Simulation summary

Formula & Symmetry & System & Theory & Result & experiment \\
\hline
Pt7Ti & I4/mmm & - & PBEsol+DMFT & coefficient of the T-linear term in the electronic heat capacity 17.808 mJ/(mol K²) & - \\
Zn4Co2Sc & I4/mmm & - & r2SCAN & distance to the convex hull 20 meV/atom; cohesive energy 2.97 eV per atom; DOS at the Fermi level 0.43 per eV per atom; bare Sommerfeld coefficient 7.00 mJ/(mol K²); mass per unit volume 7.29 g cm⁻³ & - \\
Al3MnLa3Si2 & P-62m & - & r2SCAN & distance to the convex hull 47 meV/atom; cohesive energy 4.49 eV per atom; DOS at the Fermi level 0.39 per eV per atom; bare Sommerfeld coefficient 8.28 mJ/(mol K²); mass per unit volume 5.03 g cm⁻³ & - \\
La4SbSeS2 & P2/m & - & r2SCAN+rVV10 & distance to the convex hull 28 meV/atom; cohesive energy 5.73 eV per atom; DOS at the Fermi level 0.44 per eV per atom; bare Sommerfeld coefficient 8.32 mJ/(mol K²); mass per unit volume 6.02 g cm⁻³; formation energy per atom including spin-orbit coupling -2.159 eV per atom & - \\
Na2PbO2 (sodium plumbite) & Pbcn & - & r2SCAN & S_vib(50 K) 18.5 J/(mol K); S_vib(100 K) 49.5 J/(mol K); S_vib(200 K) 104.0 J/(mol K); S_vib(298 K) 145.0 J/(mol K); S_vib(600 K) 226.0 J/(mol K); S_vib(1000 K) 288.5 J/(mol K) & - \\
ordered Na0.8Li0.2Bi & P4/mmm & - & r2SCAN+rVV10 & distance to the convex hull 3 meV/atom; cohesive energy 2.28 eV per atom; DOS at the Fermi level 0.32 per eV per atom; bare Sommerfeld coefficient 1.52 mJ/(mol K²); mass per unit volume 7.07 g cm⁻³; formation energy per atom including spin-orbit coupling -0.397 eV per atom & - \\
Ag2NiIr2 & R-3m & - & PBEsol+DMFT & coefficient of the T-linear term in the electronic heat capacity 15.185 mJ/(mol K²) & - \\
Co5Nb & Cmmm & - & r2SCAN & distance to the convex hull 77 meV/atom; cohesive energy 4.98 eV per atom; DOS at the Fermi level 0.60 per eV per atom; bare Sommerfeld coefficient 8.46 mJ/(mol K²); mass per unit volume 9.17 g cm⁻³ & - \\
Ti2Sn & I4/mmm & +3.6% shear strain between [001] and [100] & PBEsol+DMFT & coefficient of the T-linear term in the electronic heat capacity 9.900 mJ/(mol K²) & - \\
Co9LaSi4 & I4/mcm & - & r2SCAN & distance to the convex hull 0.0 meV/atom; cohesive energy 5.04 eV per atom; DOS at the Fermi level 0.39 per eV per atom; bare Sommerfeld coefficient 13.0 mJ/(mol K²); mass per unit volume 7.49 g cm⁻³ & Sommerfeld coefficient 200 mJ/(mol K²) (roughly, from the heat capacity, on a polycrystal) \\
MnSr2Si2O7 melilite & - & - & r2SCAN+U & volume V at T = 300 K 14.43 Å3/atom; density at 300 K 3.82 g cm⁻³; B_static 91 GPa; bulk modulus at 0 K 88 GPa; bulk modulus at 300 K 87 GPa; Cp at 300 K 217 J/(mol K) & volume 14.21 Å³/atom (293 K, diffraction) \\
VPtSSe3 & P3m1 & - & PBEsol+DMFT & coefficient of the T-linear term in the electronic heat capacity 48.084 mJ/(mol K²) & - \\